Calculated properties

With r2SCAN+rVV10, we obtain for Br₂HTl (I4/mcm) a nearest-neighbour H–Br distance of 1.70 Å and a nearest-neighbour Tl–Br distance of 3.40 Å.
With DFT (PBEsol), we obtain for LaTiZnGe2 (I-4m2) a ΔHf of -0.6 eV atom⁻¹.
With r2SCAN+U, we obtain for FeCrO4 (I41md) a modulus of rigidity (G) of 94 GPa and a Young's modulus of elasticity of 248 GPa.
Calculations on a Zn-on-Ba antisite in As₂BaO₈Zn₂ (P2₁/c) (defect formation energy minimized over growth conditions) with r2SCAN with HSE06 band edges yield a defect formation energy at mid-gap of 1.44 eV.
With r2SCAN+SOC, we obtain for Hf3In2Al (P4/mmm) a ΔHf of -0.3 eV atom⁻¹.
Calculations on HfS₂ (101) (P2₁/m) (terminated by S over S and Hf, from the bulk band edges) with DFT (r2SCAN) yield a surface IP of 6.7 eV.
With hybrid DFT (HSE06), we obtain for monoclinic wolframite NbO₄Sc a calculated bandgap energy of 5.1 eV. When it is measured, the optical gap is 4.8 eV (from a fit with excitons, not a Tauc plot, at room temperature, by diffuse reflectance, on a powder).
With DFT (r2SCAN), we obtain for BiMgRh₂ (I4/mmm) an atomic volume of 17 Å3/atom.